DFT results

YbNi3 in R-3m | r²SCAN | convex hull distance ΔE_hull 0.0 meV atom⁻¹ | cohesive energy of the solid 4.27 eV per atom | N(EF) 1.64 per eV per atom | γ_bare 15.48 mJ/(mol K²) | ρ 10.46 g cm⁻³ | formation enthalpy with spin-orbit coupling -0.301 eV per atom [lab value: formation enthalpy -104 kJ/mol, or -0.2695 eV/atom]
Zr₂Zn₂Sn in Cmmm, No. 65 | r²SCAN | convex hull distance ΔE_hull 53 meV atom⁻¹ | cohesive energy of the solid 3.95 eV per atom | N(EF) 0.48 per eV per atom | γ_bare 5.65 mJ/(mol K²) | ρ 7.62 g cm⁻³ | formation enthalpy with spin-orbit coupling -0.435 eV per atom
Co₇Pt₆ in R3̄m, No. 166 | r²SCAN | convex hull distance ΔE_hull 39 meV atom⁻¹ | cohesive energy of the solid 5.26 eV per atom | N(EF) 0.74 per eV per atom | γ_bare 22.6 mJ/(mol K²) | ρ 15.48 g cm⁻³ | formation enthalpy with spin-orbit coupling -0.081 eV per atom
Ca₂CeTaN₄ in P2/m, No. 10 | r²SCAN | convex hull distance ΔE_hull 80 meV atom⁻¹ | cohesive energy of the solid 5.86 eV per atom | N(EF) 0.36 per eV per atom | γ_bare 6.88 mJ/(mol K²) | ρ 6.90 g cm⁻³ | formation enthalpy with spin-orbit coupling -1.455 eV per atom
MgCu₉Sb₂ in R3̄m, No. 166 | r²SCAN | convex hull distance ΔE_hull 142 meV atom⁻¹ | cohesive energy of the solid 3.43 eV per atom | N(EF) 0.25 per eV per atom | γ_bare 7.1 mJ/(mol K²) | ρ 7.95 g cm⁻³ | formation enthalpy with spin-orbit coupling 0.059 eV per atom
LaCu2GaAl in I-4m2 | r²SCAN | convex hull distance ΔE_hull 64 meV atom⁻¹ | cohesive energy of the solid 4.06 eV per atom | N(EF) 0.54 per eV per atom | γ_bare 6.35 mJ/(mol K²) | ρ 6.53 g cm⁻³
Zr2Zn2Ga in Cmmm | r²SCAN | convex hull distance ΔE_hull 67 meV atom⁻¹ | cohesive energy of the solid 3.88 eV per atom | N(EF) 0.43 per eV per atom | γ_bare 5.05 mJ/(mol K²) | ρ 7.24 g cm⁻³
Y₂MgZn₁₆ in R3m, No. 160 | r²SCAN | convex hull distance ΔE_hull 3 meV atom⁻¹ | cohesive energy of the solid 2.04 eV per atom | N(EF) 0.22 per eV per atom | γ_bare 9.9 mJ/(mol K²) | ρ 6.93 g cm⁻³